Compound & Space group & System & Method & Volume per atom [Å3/atom] & experiment \\
\hline
orthorhombic ordered In$_{0.5}$Al$_{3.5}$NSb$_3$ & Pmm2 & - & PET-OMAD-S (machine-learned potential) & 22.7 & - \\
monoclinic ordered Ga$_{0.5}$Al$_{0.5}$As$_{0.5}$P$_{0.25}$Sb$_{0.25}$ & P2 & - & GFN1-xTB (tight binding) & 23.5 & - \\
LaPdSi & P-6m2 & -1.2% uniaxial strain along [1-100] & HISS+SOC & 22.4 & - \\
cubic TaNbCrMn & F-43m & - & r²SCAN & 14.5 & - \\
HfTiNb8 & Cmmm & - & r²SCAN & 18.3 & - \\
rhombohedral AlBP$_2$ & R3m & -1% uniaxial strain parallel to [0001] & PET-OMat-S (machine-learned potential) & 16.1 & - \\
cubic SiC$_2$N$_4$ & Pn-3m & - & r²SCAN & 20.9 & - \\
cubic ScHf$_3$N$_4$ & Pm-3m & - & r²SCAN & 11.5 & - \\
tetragonal Co$_2$PtPdSi$_2$ & P4mm & - & vdW-DF-cx & 12.5 & - \\
orthorhombic B$_2$S$_3$ (boron sulfide) & Cmc2$_1$ & -0.5% uniaxial strain parallel to [100] & r2SCAN+D3(BJ) & 14.1 & unstrained B2S3 (P21/c): volume = 20.04 Å³/atom (diffraction) \\
Fe4WO9 & P-1 & - & r2SCAN+U & 10.7 & - \\
C16H18OS & P-1 & - & r2SCAN+rVV10 & 9.0 & - \\
Sr2GaGeTe5 & Cmc21 & - & r2SCAN+rVV10 & 31.6 & - \\
C10H6Cl6CuN2 & C2/c & - & r2SCAN+rVV10 & 14.2 & - \\
Sr3PuO6 & R-3 & - & r2SCAN+U & 17.3 & - \\
tetragonal Sc$_3$NbRh$_4$ & P4/mmm & - & r²SCAN & 16.3 & - \\
rhombohedral W$_2$CoIrSi$_2$ & R-3m & - & HSE & 15.7 & - \\
trigonal InSnO$_3$ & P-31m & ε$_{biax}$ = -1.6% in the (0001) plane & r²SCAN & 16.9 & - \\
orthorhombic Au$_3$Ag & Pmm2 & - & r2SCAN-L & 18.0 & - \\
orthorhombic GaCr$_2$Ti$_2$S$_8$ & Imm2 & - & r²SCAN & 18.9 & - \\
tetragonal barium metaplumbate & - & - & GGA-PBEsol & 15.6 & BaPbO3 (C2/m): volume = 15.47 Å³/atom (diffraction) \\
monoclinic Ba$_2$In$_2$O$_5$ (barium indate) & C2/c & - & r²SCAN & 16.6 & Ba2In2O5 (Ima2): volume = 16.97 Å³/atom (diffraction) \\
rhombohedral IrPt & R-3m & - & r²SCAN & 14.8 & - \\
tetragonal Y$_2$Rh$_3$IrGe$_4$ & P-4m2 & - & r²SCAN & 17.4 & - \\